Calculated properties

We ran r2SCAN on Mg2MnPd4Sb (No. 166) and found that its largest spin magnetic moment in an atom-centered sphere is 4.25 μB.

When Na2Sr3US6 (C2/m) is calculated with r²SCAN+rVV10, the largest spin magnetic moment in an atom-centered sphere is 1.93 μB.

We ran r2SCAN on V5Rh6Ga (No. 71) and found that its largest spin magnetic moment in an atom-centered sphere is 1.11 μB.

We ran r²SCAN+U+rVV10 on FeHfCl6 (C2/c) and found that its largest spin magnetic moment in an atom-centered sphere is 3.61 μB.

We ran r2SCAN on Zr6Fe2Au (No. 71) and found that its largest spin magnetic moment in an atom-centered sphere is 1.77 μB.

We ran r²SCAN+U on MgMnGaO4 (P4122) and found that its largest spin magnetic moment in an atom-centered sphere is 3.37 μB and its energy change from the most favourable altermagnetic order to the most favourable competing order is -2.3 meV per magnetic atom.

We ran r²SCAN+U on Mg2WMoO6 (No. 1) and found that its largest spin magnetic moment in an atom-centered sphere is 1.72 μB.

We ran r2SCAN on Na3ScCr2S6 (No. 12) and found that its largest spin magnetic moment in an atom-centered sphere is 2.80 μB.

When Zr3Cr2Ga6 (No. 59) is calculated with r2SCAN, the largest spin magnetic moment in an atom-centered sphere is 3.09 μB, the average spin splitting within 1 eV below the valence band maximum is 0.052 eV, the mean spin-splitting energy over the first 1 eV of the unoccupied bands is 0.047 eV, the highest degree of spin polarisation of an electric current is 18 % and the energy change from the most favourable altermagnetic order to the most favourable competing order is 31 meV per magnetic atom.

When CrW3S8 (No. 187) is calculated with r²SCAN+rVV10, the largest spin magnetic moment in an atom-centered sphere is 1.70 μB.

When dibarium ferrite (Ba2Fe2O5) (No. 15) is calculated with r²SCAN+U, the largest spin magnetic moment in an atom-centered sphere is 3.58 μB and the energy change from the most favourable altermagnetic order to the most favourable competing order is -149 meV per magnetic atom. Experiment gives BaFeO2.5 (monoclinic vacancy-ordered perovskite, P21/c) an ordered moment of 3.8 μB (for Fe, 300 K, neutron powder diffraction).

When YTiSb (No. 129) is calculated with r2SCAN, the largest spin magnetic moment in an atom-centered sphere is 0.91 μB.